Q: What does r2SCAN meta-GGA give for CmNi2Pt3 (P6/mmm)?
A: The 450 nm reflectance is 58 %, the 550 nm reflectance is 61 %, the 633 nm reflectance is 63 % and the 650 nm reflectance is 65 %.

Q: What does r2SCAN meta-GGA give for intermetallic V3NiPt4 (Pmmm)?
A: The Vzz(Ni) is -2.21 ×10²¹ V/m², the EFG asymmetry parameter η at the Ni site is 0.37, the unsigned quadrupole coupling constant (QCC) of Ni is 8.64 MHz and the highest Ni NQR frequency is 4.42 MHz.

Task: estimate the r2SCAN+D4 result for silver telluride (AgTe5) (Cmcm).
Answer: sliding barrier ΔE_slide 7.85 meV/Å²

Q: What does r2SCAN+rVV10 give for monoclinic Ta2Se3(10-1) on top of cubic SrO(100) (remark: this method failed a lab check: work of separation)?
A: The W_sep is 0.408 J/m².

Q: What does r2SCAN meta-GGA give for Sr3Pd4Al2 (C2/m)?
A: The 44 component of the elastic stiffness tensor in Voigt notation is 29.2 GPa, the 55 component of the elastic stiffness tensor in Voigt notation is 19.9 GPa, the 66 component of the elastic stiffness tensor in Voigt notation is 21.7 GPa, the 15 component of the elastic stiffness tensor in Voigt notation is -2.8 GPa, the 25 component of the elastic stiffness tensor in Voigt notation is 1.3 GPa and the 35 component of the elastic stiffness tensor in Voigt notation is 2.2 GPa.

Q: What does DFT (PBEsol) give for GeC (P42/mnm)?
A: The cell volume per atom is 13 A^3/atom.

Q: What does DFT (PBEsol) give for the (010) face of intermetallic CoCuInBi (Pmc21) (5.5 Å thick film)?
A: The electron work function is 4.4 eV.

Q: What does r2SCAN meta-GGA give for the (131) face of titanium nitride (Ti6N5) (C2/m)?
A: The electron work function is 2.9 eV.

Q: What does AM05 give for Cu2ZnSnS4 (I-42m)?
A: The calculated energy separation between the highest filled and lowest empty states is 0.095 eV.

Task: estimate the HSE06 hybrid DFT result for O vacancy in celestine (SrSO4) (Pnma) (site 8d at 0.08 0.02 0.81) (remark: further charges may be stable).
Answer: (2+/0) level relative to the valence band maximum 2.41 eV and (2+/0) level's depth below the conduction band minimum 5.68 eV

Q: What does r2SCAN meta-GGA give for Ru2Ir (C2/m)?
A: The 450 nm reflectance is 73 %, the 550 nm reflectance is 69 %, the 633 nm reflectance is 65 % and the 650 nm reflectance is 64 %.

Q: What does r2SCAN meta-GGA give for intermetallic TaNb6Pd (Pm-3)?
A: The mean Ta Bader volume is 20.2 Å^3, the mean Nb Bader volume is 16.9 Å^3 and the mean Pd Bader volume is 21.5 Å^3.

Task: estimate the r2SCAN+U result for BaCo2(PO4)2·H2O (C2).
Answer: largest sphere-integrated spin magnetic moment 2.60 μB and ΔE (lowest non-altermagnetic order minus lowest altermagnetic order) -0.5 meV per magnetic atom

Task: estimate the DFT-LDA result for a Sn_As center (next to 6 In) in Al1 As3 In5 Sb3 (Amm2) (1-in-12 replacement).
Answer: mean density of states in a window of roughly ±0.4 eV centred on EF 0.370 states/eV per atom

Q: What does r2SCAN meta-GGA give for Ni1 Sb1 Se1 (Pmn21)?
A: The 44 component of the elastic stiffness tensor in Voigt notation is 52.3 GPa, the 55 component of the elastic stiffness tensor in Voigt notation is 38.9 GPa and the 66 component of the elastic stiffness tensor in Voigt notation is 38.4 GPa.

Q: What does r2SCAN+rVV10 with HSE06 band edges give for a Ca_Sn center in calcium tin arsenide (Ca5Sn2As6) (Pbam) (remark: further charges may be stable)?
A: The number of singly occupied orbitals in the 0 charge state is 0.00, the number of singly occupied orbitals in the -1 charge state is 1 and the number of singly occupied orbitals in the -2 charge state is 0.00.

Task: estimate the r2SCAN+rVV10 result for europium gadolinium selenide (EuGdSe2) (R-3m).
Answer: number of electrons in occupied 4p states per Se atom 4.5 and mean energy of the filled selenium 4p states measured from the Fermi level -4.58 eV

Task: estimate the r2SCAN+rVV10 result for amorphous Zr0.58Al0.37Ti0.05O1.815 (remark: a learned potential made the glass; this method failed its lab check; its conductivities tend to be low).
Answer: thermal conductivity at 100 K from Allen-Feldman theory 0.482 W m-1 K-1, thermal conductivity at 150 K from Allen-Feldman theory 0.711 W m-1 K-1, thermal conductivity at 200 K from Allen-Feldman theory 0.881 W m-1 K-1, thermal conductivity at 250 K from Allen-Feldman theory 1.00 W m-1 K-1, thermal conductivity at 400 K from Allen-Feldman theory 1.20 W m-1 K-1 and thermal conductivity at 500 K from Allen-Feldman theory 1.27 W m-1 K-1

Q: What does r2SCAN meta-GGA give for intermetallic V4Ru4Zn3Cu (I4mm)?
A: The a-axis length is 4.201 Å, the c-axis lattice parameter is 18.10 Å, the volumetric mass density is 9.023 g cm⁻³ and the average nearest-neighbor distance is 2.500 Å.

Q: What does r2SCAN meta-GGA give for intermetallic W4Mo5Cr (P4/mmm)?
A: The Drude plasma energy ħΩ_p is 6.76 eV, the RMS Fermi velocity is 7.35 ×10⁵ m/s, the electrical resistivity times electron MFP is 8.50 ×10⁻¹⁶ Ω m², the minimum unscreened plasma frequency is 6.59 eV, the ωp,max is 6.85 eV and the resistivity × MFP along the best axis is 8.32 ×10⁻¹⁶ Ω m².

Task: estimate the r2SCAN meta-GGA result for intermetallic NbRhPtZn (I-4m2).
Answer: ε′(633 nm) 13 and imaginary part of the dielectric function at 633 nm 23

Q: What does r2SCAN meta-GGA give for Mn2Co2NiPtAl2 (P-4m2)?
A: The number of electrons in occupied 3d states per Mn atom is 5.7, the mean energy of the filled manganese 3d states measured from the Fermi level is -2.52 eV, the number of electrons in occupied 3d states per Co atom is 7.9, the mean energy of the filled cobalt 3d states measured from the Fermi level is -1.93 eV, the number of electrons in occupied 3d states per Ni atom is 8.8 and the mean energy of the filled nickel 3d states measured from the Fermi level is -2.47 eV.

Q: What does r2SCAN+rVV10 give for half-Heusler LiMgSb?
A: The cell volume per atom is 24 A^3/atom.

Q: What does r2SCAN+U shifted to the HSE06 gap give for cesium cobalt fluoride (Cs7Co4F15) (P21/c)?
A: The direct optical absorption onset E_onset at 1 μm⁻¹ is 5.12 eV, the calculated absorption onset energy minus bandgap is 0.16 eV, the direct optical absorption onset E_onset at 10 μm⁻¹ is 7.50 eV, the absorption coefficient at 589 nm from direct transitions is 0.00 per μm and the ideal solar cell efficiency η (thickness L = 0.5 μm, direct absorption) is 0.0 %.

Task: estimate the SevenNet-l3i5 (machine-learned potential) result for intermetallic NbRh2Cu (Fm-3m).
Answer: lowest optical phonon frequency at Γ (imaginary shown as negative) 116.0 1/cm

Task: estimate the HSE06 hybrid DFT result for lithium tungsten oxide (Li4WO5) (I4).
Answer: calculated electronic band gap 4.8 eV
Measurements on Li4WO5 (P-1) find a band gap of 4.12 eV (powder, UV-Vis diffuse reflectance).

Q: What does r2SCAN+rVV10 give for lanthanum platinum telluride (La6PtTe2) (P-62m)?
A: The ΔHf is -1.1 eV per atom.

Q: What does r2SCAN meta-GGA give for LiHC2O2 (P-1)?
A: The total (electronic + ionic) dielectric constant is 4.

Q: What does r2SCAN meta-GGA give for the (100) face of Cd3 Ge1 O5 (P4/nmm)?
A: The specific surface energy is 1.0 J/m².

Q: What does DFT (PBEsol) give for gold germanide (AuGe2) (C2/c)?
A: The cell volume per atom is 18 A^3/atom.

Task: estimate the DFT (PBEsol) result for ordered HgSe0.6Te0.4 (R3m) (in the Cd5Se3Te2 lattice).
Answer: lowest optical phonon frequency at Γ (imaginary shown as negative) 14.20 1/cm

Task: estimate the r2SCAN meta-GGA result for titanium vanadium boride (TiVB3) (Cmcm).
Answer: Vzz(Ti) 1.40 ×10²¹ V/m², EFG asymmetry parameter η at the Ti site 0.42, unsigned quadrupole coupling constant (QCC) of Ti 8.36 MHz, highest Ti NQR frequency 1.76 MHz, Vzz(V) -2.42 ×10²¹ V/m² and EFG asymmetry parameter η at the V site 1